Calculated properties

[r2SCAN+rVV10] antifluorite disodium telluride: volume = 31.6 Å³/atom; vs measured: volume = 32.42 Å³/atom (diffraction)
[PET-OMat-S (machine-learned potential)] europium tin zinc telluride Eu3SnZnTe5 in R3m: volume = 32.7 Å³/atom
[DFT (r2SCAN)] intermetallic SrCr3Ga5 in Amm2: volume = 18.4 Å³/atom
[r2SCAN+rVV10] Na3Au3Sb2 in R-3m: volume = 24.5 Å³/atom
[DFT (r2SCAN)] Fr3CuF6 in P-1: volume = 21.5 Å³/atom
[OFR2] dimagnesium silicate in Cmc2_1: volume = 8.7 Å³/atom; vs measured: Mg2SiO4 (Pnma): volume = 10.36 Å³/atom (295 K, diffraction)
[DFT (r2SCAN)] uranium iron arsenide UFeAs2 in P4/nmm: volume = 18.8 Å³/atom
[DFT (r2SCAN)] zinc indium aluminum telluride Zn3InAlTe6 in R3: volume = 31.3 Å³/atom
[HSE06+D3(BJ)] C26H16O2 in P21/c, +3% biaxial strain in the (010) plane: volume = 10.1 Å³/atom; vs measured: unstrained C26H16O2 (P21/c): volume = 10.26 Å³/atom (296 K, diffraction)
[r2SCAN+rVV10] AgBiTe2 in R-3m: volume = 29.0 Å³/atom; vs measured: AgBiTe2 (P-3m1): volume = 29.89 Å³/atom (diffraction)
[r2SCAN+D3(BJ)] BiAt3 in R-3: volume = 46.0 Å³/atom
[DFT (r2SCAN)] Hf2ON2 in P21/m: volume = 12.4 Å³/atom
[PET-OMAD-S (machine-learned potential)] intermetallic Nb2Ag in P4/nmm: volume = 17.3 Å³/atom
[DFT (r2SCAN)] titanium silicide Ti2Si in I4/mcm: volume = 15.4 Å³/atom
[MS1] barium zirconium selenide BaZrSe2 in P6_3/mmc: volume = 26.4 Å³/atom
[hybrid DFT (HSE06)] Ca2OS in Pmmn: volume = 19.3 Å³/atom